Simulation summary

r²SCAN run on BaGeN2 [I-42d] finished: formation energy from the elements = -0.6 eV per atom
r²SCAN+U run on Fe6OF11 [Amm2] finished: formation energy from the elements = -2.5 eV per atom
r²SCAN+rVV10 run on Cd3PCl3 [P-3m1] finished: formation energy from the elements = -1.0 eV per atom
r²SCAN run on T-YTaO4 [I41/a] finished: formation energy from the elements = -3.6 eV per atom; vs observed: YTaO4 (M' monoclinic, P2/c): formation enthalpy -2067 kJ/mol (powder, 298 K, oxide melt solution calorimetry with literature oxide enthalpies)
r²SCAN run on InCu2Y [P63/mmc] finished: formation energy from the elements = -0.4 eV per atom
r²SCAN run on CoLa5 [C2/m] finished: formation energy from the elements = 0.1 eV per atom
r²SCAN run on InAg4Sc2 [R-3m] finished: formation energy from the elements = -0.2 eV per atom
r²SCAN+rVV10 run on C14H9BrN4O [C2/m] finished: formation energy from the elements = 0.0 eV per atom
r²SCAN+rVV10 run on NbFrOBr4 [C2] finished: formation energy from the elements = -1.7 eV per atom
GGA-PBEsol run on SrBaTe2 [R3m] finished: formation energy from the elements = -1.7 eV per atom
r²SCAN run on lithium sodalite (Al3Li4Si3O12Cl) finished: formation energy from the elements = -3.0 eV per atom
r²SCAN run on Pd3Si [I-4] finished: formation energy from the elements = -0.6 eV per atom; vs observed: Pd3Si (Pnma): formation enthalpy -253 kJ/mol (298 K)
rev-vdW-DF2 run on InBa4O [Cmcm] finished: formation energy from the elements = -1.1 eV per atom
r²SCAN run on ScBiO3 [Pnma] finished: formation energy from the elements = -2.5 eV per atom
RPA run on B33 NiZr, using the r²SCAN-relaxed structure (remark: from hcp Zr) finished: formation energy from the elements = -0.4 eV per atom; vs observed: formation enthalpy -97.1 kJ/mol (powder, calorimetry)
r²SCAN run on CuSc3S [Cmcm] finished: formation energy from the elements = -0.9 eV per atom